First-principles data

crystal, symmetry, system, method, remark, result, experiment
Ba₄La₂Cu₆O₁₃, No. 69, "V_Ba× defect, Ba-rich limit", DFT (r2SCAN), -, defect formation energy without geometry optimisation 8.76 eV, -
AgScNpSe₄, No. 74, 237Np nuclear gamma resonance (NGR) spectrum, r2SCAN+rVV10, -, isomeric shift of Np referred to NpAl₂ 0.00 mm/s, -
CrSbS₂, No. 166, -, DFT (r2SCAN), -, d ln μ/d ln V of the magnetic moment μ 0.43; bulk modulus under hydrostatic loading 75.2 GPa, -
CoPt₃O₆, No. 65, -, GW (G₀W₀@r2SCAN), -, theoretical smallest valence-to-conduction band separation at the same k-point 1.28 eV; theoretical energy gap including spin-orbit interaction 1.21 eV; quasiparticle weight at the valence band maximum 0.72; quasiparticle renormalization factor Z at the CBM 0.73, -
LaAs2, Cc, "O on As's site, site 4a at 0.2 0.38 0.1, in the growth that favours it most", r2SCAN with HSE06 band edges, -, charge-state +1 formation energy (EF at the VB maximum) 0.98 eV; charge-state 0 formation energy (EF at the VB maximum) 1.97 eV; charge-state -1 formation energy (EF at the VB maximum) 2.35 eV, -
AcTeF, P63/mmc, -, r2SCAN+rVV10, -, EFG tensor eigenvalue Vzz for Ac 23.4 ×10²¹ V/m²; ηQ(Ac) 0.00; EFG tensor eigenvalue Vzz for Te 8.56 ×10²¹ V/m²; ηQ(Te) 0.00; EFG tensor eigenvalue Vzz for F -4.72 ×10²¹ V/m²; ηQ(F) 0.00, -
Ni₂V₄O₉, No. 9, transition: Curie, "HSE06 fit to orders, Monte Carlo", -, Curie temperature TC from exchange parameters fitted to HSE06 energies of magnetic configurations 71 K, -
Ba₂PbTeO₆, No. 12, -, DFT (r2SCAN), -, hole eff. mass (4° from c) 0.66 m_0; hole mass along the b-axis 0.68 m_0; mh* (4° from a*) 2.5 m_0, -
W2MoGeC4, P3m1, "+1% biaxial strain in the (11-20) plane, other dimensions held", r2SCAN+rVV10, -, D(E) averaged from about 0.2 eV below to about 0.2 eV above EF 0.481 states/eV per atom; elastic strain energy 4.195 meV per atom; average in-plane stress (tensile positive) 5.234 GPa, -
NaOH, No. 57, -, hybrid DFT (HSE06), -, theoretical band gap 5.4 eV, -
Mo7Tc, Im-3m, (110) surface, DFT (r2SCAN), -, γ_surf 3.0 J m-2, -
ScAl2Ge, P4/mmm, -, DFT (r2SCAN), -, small-sphere absorption in water over the 400–700 nm range 12 μm²/μm³; small-sphere absorption in water over the 700–1350 nm range 3.7 μm²/μm³, -
BaSeS₃, No. 62, -, r2SCAN+rVV10, -, F_vib(50 K) 31 meV per atom; F_vib(100 K) 27 meV per atom; F_vib(200 K) 5 meV per atom; F_vib(298 K) -26 meV per atom; F_vib(600 K) -166 meV per atom; F_vib(1000 K) -410 meV per atom, -
C₄H₁₂F₆N₁₀Si, No. 2, -, r2SCAN+rVV10, -, dE_g/dP -28.2 meV/GPa; theoretical change in band gap per unit volumetric strain 0.68 eV; theoretical derivative of the smallest direct gap with respect to ln V 0.68 eV; bulk modulus under hydrostatic loading 24.2 GPa, -
beta-PtO₂, -, N_O defect, r2SCAN with HSE06 band edges, -, ε(+1/0) − Ev 0.77 eV; donor ionization energy (+1/0) 1.27 eV; acceptor ionization energy (0/-1) 1.94 eV; Ec − ε(0/-1) 0.10 eV, -
Cs₈Pb₃Sn₂S₄, No. 1, -, r2SCAN+rVV10, -, bulk modulus B0 13 GPa, -
Cr, No. 229, -, DFT (r2SCAN), -, mean coefficient of linear thermal expansion at 100 K 5.7 10⁻⁶/K; mean coefficient of linear thermal expansion at 200 K 10.7 10⁻⁶/K; mean coefficient of linear thermal expansion at room temperature 12.2 10⁻⁶/K; mean coefficient of linear thermal expansion at 400 K 12.8 10⁻⁶/K; mean coefficient of linear thermal expansion at 500 K 13.1 10⁻⁶/K; mean coefficient of linear thermal expansion at 700 K 13.3 10⁻⁶/K, "linear thermal expansion coefficient 6.2 10⁻⁶/K (298 K, wrought)"
Sc₄ZnCuGa₂, No. 123, -, r2SCAN-L, doubtful: it includes the strain energy of another functional's geometry, E_f -0.5 eV atom⁻¹, -
LaSc₂Ag₂In₂, No. 166, -, DFT (r2SCAN), -, Ag 4d PDOS per atom integrated over occupied states 9.7; barycentre of the filled part of the Ag 4d band referenced to the Fermi energy -5.09 eV; In 5s PDOS per atom integrated over occupied states 1.3; barycentre of the filled part of the In 5s band referenced to the Fermi energy -5.57 eV; In 5p PDOS per atom integrated over occupied states 2.8; barycentre of the filled part of the In 5p band referenced to the Fermi energy -1.52 eV, -
Pb₂Cd₂SSe₃, No. 8, -, DFT-PBEsol, -, theoretical band gap 0.3 eV, -
NpTe, Fm-3m, "I substituting for Te, 1 in 16", DFT-PBEsol, -, substitution energy 0.7 eV, -
C₂₄H₂₈O₁₁S₂, No. 5, -, r2SCAN+rVV10, -, electron effective mass along [010] 2.4 m_0, -
Na₂CdGe₂Se₆, No. 9, -, BEEF-vdW, -, V/N 29 Å3/atom, "volume 27.11 Å³/atom (296 K, diffraction)"
Sc₂Fe₃Ir, No. 194, -, DFT (r2SCAN), -, maximum local magnetic moment 2.70 μ_B; volume magnetization μ0M 0.82 T; abs((N_↑ − N_↓)/(N_↑ + N_↓)) at EF 10 %; magnetic energy difference ΔE = E_other − EFM (lowest-energy other order) 52 meV per magnetic atom, -